Computed values

Formula & Symmetry & System & Theory & Remark & Maximum zone-center phonon frequency (no LO-TO splitting) [cm-1] & observed \\
\hline
Sr2K2NiO2Se2 & I4/mmm & - & PBEsol & without LO-TO splitting & 359 & - \\
Rb2ThMo3O12 & C2/c & - & r2SCAN & without LO-TO splitting & 972 & - \\
Ti2NiAl3 & R-3m & - & PET-OMat-S (machine-learned potential) & without LO-TO splitting & 521 & - \\
MgGeO3 (magnesium metagermanate) & Pbca & under biaxial strain of -2.25% in the (001) plane & PBEsol & without LO-TO splitting & 904 & unstrained MgGeO3 (Pbca): highest zone-centre phonon = 903 cm⁻¹ (powder, micro-Raman spectroscopy) \\
BaGd2O4 & Pnma & - & r2SCAN & without LO-TO splitting & 562 & - \\
V5Ni & P2/m & +1% biaxial strain in the (001) plane & PET-OMat-S (machine-learned potential) & without LO-TO splitting & 286 & - \\
CsVCl6 & F-43m & - & r2SCAN & without LO-TO splitting & 343 & - \\
W2VMo & Fm-3m & - & r2SCAN & without LO-TO splitting & 294 & - \\
GaPSe2S2 & P1 & - & r2SCAN+rVV10 & without LO-TO splitting & 522 & - \\
LiGeNO & R3m & - & PBEsol & without LO-TO splitting & 779 & - \\
AlSiTe3 & C2/m & same cell size and shape as InSiTe3 & r2SCAN+rVV10 & without LO-TO splitting & 496 & - \\
AgCu4Al3 & P3m1 & - & PBEsol & without LO-TO splitting & 320 & - \\